First-principles data

titanium niobium carbide TiNb₂C₂ (#15), (110) facet, film thickness 8.9 Å; HSE06 (remark: doubtful: it includes the strain energy of another functional's geometry); surface energy: 3.34 J/m2
BiLa₄SbS₂ (#10); r²SCAN+rVV10; resistivity times mean free path along worst axis: 27.5 ×10⁻¹⁶ Ω m²
AuZr₄C₂Sb (#187); r²SCAN; states at the Fermi level: 0.64 per eV per atom
Pm3̄m ZrRh₃(110) deposited on R3̄m KPrO₂(101̄4); r²SCAN+rVV10 with HSE06 band edges (remark: this method failed a lab check: a barrier's change between two metals on one substrate; 4f levels left out); electron barrier: 1.75 eV; hole barrier: 3.27 eV
thallium cerium neptunium sulfide Tl₄Ce₃NpS₈ (#166); HSE06; calculated band gap: 2.35 eV
TeO₃ (#167); r²SCAN; energy above hull: 0.0 meV/atom; cohesive energy: 3.63 eV/atom; density: 6.32 g/cm³; formation energy with spin-orbit coupling: -0.913 eV/atom; vs experiment: density 5.08 g/cm³ (288 to 298 K), formation enthalpy -348 kJ/mol, or -0.902 eV/atom (298 K)
MnCo3 (P63/mmc), +2% biaxial strain in the (0001) plane, other dimensions held; PBEsol; net magnetic moment: 0.57 μB/atom; vs experiment: unstrained Co0.75Mn0.25 (alloy, Fm-3m): saturation moment per atom 0.5 μB (magnetisation)
ordered Mg₀.₂Zn₀.₄Hg₀.₄Te (#44); r²SCAN; mean electron effective mass: 0.08 m_e
P4/mmm TaRu(101)/Fd3̄m Ge(100) interface; r²SCAN+rVV10 (remark: this method failed a lab check: work of separation); work of separation: 2.70 J/m²
barium iridium oxide BaIr₂O₆ (#162), (101̄1) facet, terminated by 2 O, with Ir beneath; r²SCAN; surface energy: 0.79 J/m2
CH₃I (#62); r²SCAN+rVV10; electron density of states mass: 1.5 m_e; effective density of conduction states at 300 K: 4.6e+19 per cm³; distance to the next conduction band: 0.29 eV; hole mass: 2.1 m_e; hole density of states mass: 3.8 m_e; effective density of valence states at 300 K: 1.9e+20 per cm³
TiSe₂O₆ (#14), vanadium incorporated on the titanium sublattice; r²SCAN with HSE06 band edges; zero phonon line (electron capture at charge +1): 2.09 eV; relaxation energy (electron capture at charge +1): 0.70 eV; mean phonon energy (electron capture at charge +1): 92 meV; lower bound on the Huang Rhys factor (electron capture at charge +1): 7.7; classical barrier to nonradiative capture (electron capture at charge +1): 0.68 eV; emission peak if radiative (electron capture at charge +1): 1.39 eV
LiPuHfS4 (Imma); r²SCAN; quadrupole coupling size (Hf): 668 MHz; highest NQR line (Hf): 142 MHz
Si₅C (#10), ε_biax = -2.25% in the (001) plane; r²SCAN; density of states within about 0.4 eV of the Fermi level: 0.094 states/eV per atom
BiAgSeS (#186); r²SCAN and r²SCAN+rVV10 (remark: has imaginary modes); highest polar longitudinal frequency: 301 cm-1
ZnInGaO4 (R3m), Na on In's site; HSE06 (remark: further charges may be stable); emission width at 300 K (electron capture at charge -1): 0.62 eV
C14H24Ag2F4O4S4 (P-1), holes; r²SCAN + SOC; Seebeck coefficient at 600 K (doping 1e+18 per cm³): 711 μV/K; Seebeck coefficient at 600 K (doping 1e+19 per cm³): 513 μV/K; Seebeck coefficient at 600 K (doping 1e+20 per cm³): 314 μV/K; Seebeck coefficient at 600 K (doping 1e+21 per cm³): 115 μV/K
intermetallic V₅W₄Pd (#123); r²SCAN; reflectance (450 nm): 54 %; reflectance (550 nm): 56 %; reflectance (633 nm): 63 %; reflectance (650 nm): 64 %
palladium gold telluride Pd₈Au₂Te (#12); r²SCAN; formation energy: -0.15 eV/atom
ordered CdTe₀.₇₅S₀.₂₅(102) surface (#121); r²SCAN+rVV10; surface ionization energy: 5.65 eV
intermetallic V₅Rh₄Ir (#123); r²SCAN; states at the Fermi level: 0.96 per eV per atom
rubidium copper nickel chloride Rb₂Cu₂NiCl₆ (#2); r²SCAN+U+rVV10; calculated least direct gap: 1.67 eV
2H-MoTe2 (P63/mmc); rVV10; lowest optical phonon at the zone centre (negative if imaginary): 22.88 cm⁻¹
cobalt aluminum iridium oxide CoAlIrO₆ (#163); HSE06; sizes of the largest moments within atomic spheres (Co): 3.12 μB; sizes of the largest moments within atomic spheres (Ir): 1.08 μB; sizes of the largest moments within atomic spheres (O): 0.25 μB